Calculated properties

Cu$_{2}$F$_{2}$O (Fddd)
functional: DFT-r2SCAN
G: 14.7 GPa
modulus of elasticity in tension: 39.2 GPa
negative ratio of transverse to axial strain: 0.33
mass density: 4.12 g cm⁻³
hydrostatic bulk modulus: 22.0 GPa
universal anisotropy factor A$_{U}$: 11

NaTlInCl3 (P21/m)
functional: r²SCAN+rVV10
hole effective mass at 2° from the c axis: 0.17 m_0
hole mass along the b-axis: 2.3 m_0
effective mass of holes at 2° to the bc-plane normal: 2.7 m_0

B$_{4}$CaFe$_{4}$ (P4$_{2}$/n)
functional: DFT-r2SCAN
lowest antisite pair formation energy: 3.12 eV

Ag2RuF8 (C2/m)
functional: DFT-HSE06
calculated energy gap: 0.00 eV

MnPd$_{4}$Pt (C2/m), +3% equibiaxial strain in (001), other strain components zero
functional: CHGNet 0.3.0 (machine-learned potential)
strain energy E$_{s}$: 25.09 meV atom⁻¹
average in-plane stress (σ$_{xx}$ + σ$_{yy}$)/2 (tensile > 0): 8.326 GPa

Eu5Cd2Sb5F (Cmcm)
functional: r²SCAN+rVV10
Re(ε) at 633 nm: 12
dielectric loss factor ε″ at 633 nm wavelength: 5.3

C$_{2}$MoSi (P$\bar{4}$m2), pressure: 5 GPa
functional: DFT-r2SCAN
volume: 11.5 Å3/atom

barium tetratitanate (Pmmn)
functional: DFT-r2SCAN
bulk modulus: 154 GPa

1T-platinum diselenide
functional: vdW-DF2
remark: without LO-TO splitting
ω$_{max}$(Γ): 197 cm^-1

AlLaOSi (P6$_{3}$mc), pressure: 5 GPa
functional: DFT-HSE06
dilatation ΔV/V: -4.668 %

tetragonal perovskite PTO
functional: DFT-r2SCAN
maximum phonon frequency: 878 cm^-1
frequency of the uppermost LO branch as q → 0: 860 cm^-1
mean phonon frequency: 311 cm^-1
Debye temperature from the mean phonon frequency: 596 K
largest gap in the vibrational density of states (VDOS): 37 cm^-1
zero-point energy (ZPE): 57.8 meV atom⁻¹
lab value: Debye temperature 337 K (polycrystal, calorimetric, specific heat)

V0.5Mn0.5O2 (P42/mnm), random alloy
functional: r²SCAN+U
average sphere-integrated spin moment magnitude per Mn atom: 2.57 μB
average sphere-integrated spin moment magnitude per V atom: 0.80 μB